Simulation summary

crystal  symmetry  case  method  result  observed
chalcopyrite CuAlTe2  -  -  r2SCAN+rVV10 with the gap of HSE06, with independent particles  extinction coefficient k of the film at 193 nm 2.65; film refractive index at 193 nm 2.18  -
TiCoNiPt  Pmmm  -  DFT-r2SCAN  volume magnetization μ0M 0.20 T; Fermi-level spin polarization -81 %  -
Np2AsN2  P-3m1  -  DFT-HSE06  calculated band gap in one spin channel 1.53 eV  -
hexagonal CeNiBiH2  P63/mmc  -  DFT-r2SCAN  Ni-site Vzz 1.87 ×10²¹ V/m²; Ni quadrupolar asymmetry parameter ηQ 0.02; Ni quadrupolar coupling constant CQ (absolute value) 7.33 MHz; max. NQR freq. (Ni) 3.67 MHz; Bi-site Vzz 21.6 ×10²¹ V/m²; Bi quadrupolar asymmetry parameter ηQ 0.01  -
orthorhombic NiPtS2  Pmna  -  r2SCAN+rVV10  magnetic moment per atom 0.0 μB/atom  -
CaGe(BO3)2  R-3  holes  HSE06 with spin–orbit coupling  Seebeck coefficient at 600 K and a carrier concentration of 1e+18 cm⁻³ 867 uV/K; Seebeck coefficient at 600 K and a carrier concentration of 1e+19 cm⁻³ 669 uV/K; Seebeck coefficient at 600 K and a carrier concentration of 1e+20 cm⁻³ 471 uV/K; Seebeck coefficient at 600 K and a carrier concentration of 1e+21 cm⁻³ 274 uV/K  -
hexagonal Hg3GaAsSCl4  P63mc  -  r2SCAN+rVV10  minimum Ga–Cl interatomic distance 2.18 Å; minimum Hg–S interatomic distance 2.42 Å; minimum Hg–As interatomic distance 2.48 Å  -
CaLa2Cu6  P6/mmm  (30-32) surface  DFT-r2SCAN  surface energy γ 1.0 J/m^2  -
Ti2Pt3  Cmcm  -  DFT-r2SCAN  ρ 14.47 g/cm^3; nearest-neighbor distance averaged over all atoms 2.640 Å; unit-cell parameter a 14.20 Å; b-axis length 4.751 Å; cell length c 4.634 Å; average nearest-neighbor distance at the 12-coordinate Pt site 2.818 Å  -
MgZrRu4  F-43m  +2% biaxial strain in the (001) plane  DFT-HSE06  average volume per atom 16 Å^3/atom  -
tetragonal Sr4ZrTi3O12  P4/mmm  -  r2SCAN shifted to the HSE06 gap  real part of the refractive index at 589 nm with the electric field perpendicular to c 2.22; refractive index along the c axis at 589 nm 2.23  -
quaternary Heusler MnCoNiSn  -  ε_biax = -1% in the (001) plane  DFT-r2SCAN  magnetic moment per atom 1.5 μB/atom  unstrained MnCoNiSn (F-43m): saturation moment per atom 1.2 μB (5 K, magnetisation isotherm to 50 kOe)
TiSiC2  Cm  -  DFT-PBEsol  min. optical phonon freq. at Γ (imag. as negative) 142.6 1/cm  -
trigonal VReS3Te  P3m1  -  r2SCAN+D3(BJ)  average volume per atom 18 Å^3/atom  -
Na2MgH4  I4/mmm  -  PET-OMat-S (machine-learned potential)  average volume per atom 13 Å^3/atom  -
tetragonal Ca2IrInN  P4/mmm  -  DFT-r2SCAN  D(EF) 0.52 per eV per atom  -